First-principles data

Q: What does G₀W₀@r²SCAN give for ordered Mg0.5Zn0.5O (I4_1/amd) (start: r²SCAN)?
A: The least direct gap by G0W0 from r2SCAN is 5.62 eV and the excess of the least direct gap over the band gap by G0W0 from r2SCAN is 1.16 eV.
In experiments on Mg0.5Zn0.5O (alloy, P63mc), the band gap is 4.5 eV (film).

Task: estimate the PBEsol result for Pt2IrGe (Fmmm).
Answer: density of states within about 0.2 eV of the Fermi level 0.669 states/eV per atom, shear modulus (Hill average) 57.84 GPa, Young's modulus (Hill average) 161.5 GPa, Poisson's ratio (Hill average) 0.396, longitudinal speed of sound in a polycrystal 4.265 km/s and transverse speed of sound in a polycrystal 1.769 km/s

Q: What does r²SCAN give for double perovskite Ba2LuO6Re?
A: The quadrupole coupling size (Lu) is 43.6 MHz, the highest NQR line (Lu) is 9.33 MHz, the field gradient Vzz (O) is 2.81 ×10²¹ V/m², the field gradient's asymmetry (O) is 0.08, the quadrupole coupling size (O) is 1.74 MHz and the highest NQR line (O) is 0.521 MHz.

Task: estimate the r²SCAN result for Cl4Na2O2Ru (I4/mmm) (remark: doubtful).
Answer: hole mass (harmonic mean over directions) 2.255 m_e

Task: estimate the r²SCAN result for InIrLiNb (F-43m).
Answer: mean electron effective mass 0.34 m_e

Q: What does r²SCAN give for Pd3Si2Y (C2/m)?
A: The states at the Fermi level per eV per atom of its element (Y 4d) is 0.61, the states at the Fermi level per eV per atom of its element (Pd 4d) is 0.28 and the states at the Fermi level per eV per atom of its element (Si 3p) is 0.45.

Q: What does r²SCAN+U give for AlCrF6 (P-31c)?
A: The quadrupole coupling size (Cr) is 1.04 MHz, the highest NQR line (Cr) is 0.521 MHz, the field gradient Vzz (F) is 12.3 ×10²¹ V/m² and the field gradient's asymmetry (F) is 0.29.

Task: estimate the r²SCAN+rVV10 and r²SCAN result for HgCdS2 (P3m1).
Answer: largest shear thickness coupling k2 8.0 %, largest clamped film e31f 0.64 C/m² and largest harvesting figure 3.5 GPa

Task: estimate the r²SCAN result for CaPd5Si2 (Immm).
Answer: nearest neighbours (Pd–Si) 2.35 Å and nearest neighbours (Ca–Pd) 3.22 Å

Q: What does r²SCAN+rVV10 give for the Zn(0001)/1L-MoS2 contact?
A: The unrelaxed work of separation is 0.449 J/m², the spacing is 3.122 Å, the work function of the contact is 4.365 eV and the change of vacuum level on adding the sheet is 0.299 eV.

Task: estimate the HSE06 result for Zn2CuGaSe4 (Fmm2).
Answer: median energy of the optical transitions 6.346 eV

Q: What does r²SCAN give for AlAu6Ge (I4/mmm)?
A: The quadrupole coupling size (Ge) is 29.0 MHz and the highest NQR line (Ge) is 4.84 MHz.

Task: estimate the HISS result for AlHf4 (I4/m).
Answer: density of states within about 0.2 eV of the Fermi level 0.842 states/eV per atom, shear modulus (Hill average) 56.37 GPa, Young's modulus (Hill average) 144.2 GPa, elastic constant C11 157.7 GPa, elastic constant C12 83.50 GPa and elastic constant C13 85.18 GPa

Task: estimate the r²SCAN+rVV10 result for scandium oxysulfide (Sc2O2S) (P6_3/mmc).
Answer: lattice thermal conductivity along a at 300 K by the Boltzmann equation in r2SCAN 18.59 W/(m K), lattice thermal conductivity along b at 300 K by the Boltzmann equation in r2SCAN 18.59 W/(m K), lattice thermal conductivity along c at 300 K by the Boltzmann equation in r2SCAN 12.74 W/(m K), free path beyond which half of the heat is carried at 300 K by the Boltzmann equation in r2SCAN 20.3 nm, mean lattice thermal conductivity with one isotope of each element at 300 K by the Boltzmann equation in r2SCAN 16.79 W/(m K) and share of the heat-carrying phonons' scattering that is by four-phonon collisions at 300 K by the Boltzmann equation in r2SCAN 4.3 %

Task: estimate the r²SCAN result for Ba2PtZn (Amm2).
Answer: electrons per atom (filled shells, Ba 5p) 6.0, band centre from the Fermi level (filled shells, Ba 5p) -14.24 eV, electrons per atom (filled shells, Pt 5d) 9.5, band centre from the Fermi level (filled shells, Pt 5d) -2.87 eV, electrons per atom (filled shells, Zn 3d) 10 and band centre from the Fermi level (filled shells, Zn 3d) -7.39 eV

Q: What does r²SCAN+rVV10 give for the β-Zr2N2S(0001)/t-ZrO2(101) interface?
A: The work of separation is 2.86 J/m², the shortest distance across is 2.06 Å and the interface dipole is -0.42 eV.

Task: estimate the r²SCAN result for Al4C5Ta2 (R-3m).
Answer: density 7.13 g/cm³, energy above competing phases 44 meV/atom, cohesive energy 6.56 eV/atom and states at Fermi level 0.13 per eV per atom

Task: estimate the r²SCAN result for Cs2O6RbRh (Fm-3m) (ε_biax = +1% in the (001) plane).
Answer: density 4.691 g/cm³, mean distance to the nearest neighbour 2.225 Å, shortest distance from Rb to its first shell of neighbours 2.709 Å, longest distance from Rb to its first shell of neighbours 2.764 Å and strain normal to the (001) plane -0.332 %

Q: What does r²SCAN+rVV10 give for the (101) P4S12U surface (I4_1/a) (terminated by 2 S over S and P, from the bulk band edges)?
A: The surface electron affinity is 5.5 eV.

Task: estimate the r²SCAN+rVV10 result for Na2InCl5 (Cmcm).
Answer: formation energy -1.8 eV/atom

Task: estimate the PBEsol+DMFT result for BiNiPd6 (P4/mmm) (uniaxial strain ∥ [001]: +1%).
Answer: largest lasting moment of a d shell in the paramagnet 0.800 μB and largest instantaneous moment of a d shell 1.052 μB

Task: estimate the r²SCAN result for CoMn6Ni (P4/mmm) (remark: metallic, and in good metals electrons carry most of the heat).
Answer: bulk over shear modulus 1.41, longitudinal sound speed 5.57 km/s, transverse sound speed 3.37 km/s, mean sound speed 3.72 km/s, Debye temperature 475 K and minimum lattice thermal conductivity 1.3 W/(m K)

Task: estimate the r²SCAN+rVV10 shifted to the HSE06 gap result for K2LiTl3Cl6 (C2/m).
Answer: refractive index at 589 nm (along a) 1.91, refractive index at 589 nm (along b) 1.91 and refractive index at 589 nm (perpendicular to the ab plane) 1.94

Q: What does r²SCAN give for CuRhTa2 (P4mm)?
A: The colour CIELAB (L*) is 78, the colour CIELAB (a*) is -3, the colour CIELAB (b*) is -3 and the colour CIELAB (C*) is 5.